Crystal, Space group, experimental value, Functional, Remark, Result
MgCN2, R-3m, -, r2SCAN with HSE06 band edges, only lower bounds, p-type Fermi-level pinning energy relative to the valence band maximum 1.26 eV; EC − EF at the n-type dopability limit 0.82 eV
CoIr₂Al₃, "P4/mmm, tetragonal", -, r2SCAN, -, magnitude of the spin contribution to the cobalt magnetic moment in the presence of SOC 0.71 Bohr magnetons
YAg₂Al₂, "I4/mmm, tetragonal", -, r2SCAN, -, principal EFG component Vzz at the Y site 2.67 ×10²¹ V/m²; yttrium electric field gradient (EFG) asymmetry parameter 0.00; principal EFG component Vzz at the Ag site -1.12 ×10²¹ V/m²; silver electric field gradient (EFG) asymmetry parameter 0.00; principal EFG component Vzz at the Al site 0.26 ×10²¹ V/m²; aluminum electric field gradient (EFG) asymmetry parameter 0.00
Ni₅Te₂O₁₂, "C2, monoclinic", -, r2SCAN+U, -, energy above the convex hull 112 meV atom⁻¹; ρ 5.74 g/cm3; formation energy with SOC -1.071 eV/atom
SnSi₅, "P3m1, trigonal", -, PBEsol, -, lowest ω_opt(Γ) (< 0 if imaginary) 64.17 cm⁻¹
In4Te3, Pnnm, "a = 12.756, b = 15.63, c = 4.441 Å (diffraction, on the paper's own axes)", r2SCANh, -, a 12.962 angstrom; lattice constant b 16.194 angstrom; lattice parameter c 4.437 angstrom
CaCu₂GaF₈, "C2/m, monoclinic", -, r2SCAN+U, -, μ_Cu 0.43 Bohr magnetons
crystalline Ta3ZrN4 on amorphous ZrO2 with 2 O/nm² between them, -, -, r2SCAN with HSE06 band edges, a learned potential made the glass; doubtful, hole Schottky barrier 3.059 eV